DFT results

Calculations on glassy SnO2–In2O3–MgO (59 mol% SnO2, 20.5 mol% In2O3, 20.5 mol% MgO) with r2SCAN with HSE06's shift (remark: a learned potential made the glass) yield a refractive index at 633 nm of 2.031.
Calculations on Sr4TaV3O12 (strontium tantalum vanadium oxide) in Im-3m, #229 with r2SCAN (remark: the magnetic order is undecided) yield a largest site-resolved magnetic moment of 1.14 μ_B and a μ_0M_s of 0.00 T.
Calculations on NaLiMoO4 (sodium lithium molybdenum oxide) in Cmcm, #63 with HSE06 yield a theoretical band gap E_g of 5.78 eV.
Calculations on intermetallic Ca2CuZn in P4/mmm, #123 with r2SCAN yield a wavelength of the dip in R(λ) of 470 nm and a reflectance at the dip minimum of 40 %.
Calculations on the (100) surface of Ba2Rh2Sn in C2/c with r2SCAN+rVV10 yield a work function of 2.45 eV.
With r2SCAN+rVV10 shifted to the HSE06 gap, we obtain for C18H14Cl4N2O6 in P-1 a refractive index at 589 nm in a direction 53° from the a axis of 1.59, a refractive index at 589 nm for light polarized at 14° to b of 1.95 and a principal index of refraction at λ = 589 nm with vibration direction 42° from c of 2.03.
Calculations on Ti3C2Si MAX phase (under biaxial strain of +3% in the (10-10) plane) with BLYP yield a theoretical band gap E_g of 0.00 eV. In experiments on unstrained Ti3C2Si (P63/mmc), the band gap is 0 eV (a metal, no gap).
Calculations on cubic MoBaO3 with r2SCAN yield a formation energy of -2.62 eV atom⁻¹. Experimentally, it has a formation enthalpy of -289 kcal/mol (298 K).
With DD-r2SCANH, we obtain for Ruddlesden-Popper Ti2Ca3O7 a theoretical band gap E_g of 4.72 eV. In the lab, it shows a band gap of 3.94 eV (single crystal, 300 K, optical absorption).
With r2SCAN+rVV10, we obtain for HgBeTe2 (mercury beryllium telluride) in Pna2_1, #33 (at 300 kelvin) a single-grain lattice thermal conductivity κ_l (a axis, 100 nm grain) of 0.64 W/m·K, a lattice thermal conductivity κ_L of an individual 100 nm crystallite along the b axis of 0.82 W/m·K and an intragranular κ_lat along the c axis (grain size 100 nm) of 0.80 W/m·K.
Calculations on Ba2CeAg5S6 (barium cerium silver sulfide) in C2/m, #12 with r2SCAN yield an E_above_hull of 0.0 meV/atom, an E_coh of 4.12 eV atom⁻¹ and a volumetric mass density of 5.71 g/cm3.
With SevenNet-l3i5 (machine-learned potential), we obtain for HgZn5Se3Te3 in P3m1, #156 a wavenumber of the lowest-lying optical phonon at the Brillouin zone centre (negative if imaginary) of 20.36 cm^-1.
Calculations on intermetallic La7Zn in Fm-3m, #225 with r2SCAN yield a La 5d projected DOS at the Fermi level (states/eV per La atom) of 0.96, a La 4f projected DOS at the Fermi level (states/eV per La atom) of 0.12 and a Zn 3d projected DOS at the Fermi level (states/eV per Zn atom) of 0.010.
With r2SCAN, we obtain for HgMgSi2As4 in I-4, #82 a mass-specific isochoric heat capacity at 298 K of 0.309 J/(g K).
Calculations on Bi2O2(TeO3) in Aem2 with r2SCAN+rVV10 yield a single-crystal elastic constant C44 of 39.8 GPa, a single-crystal elastic constant C55 of 26.2 GPa and a single-crystal elastic constant C66 of 30.6 GPa.
Calculations on BaCaMgP2 (barium calcium magnesium phosphide) in Cmc2_1, #36 with r2SCAN+rVV10 yield a formation energy of -1.28 eV atom⁻¹.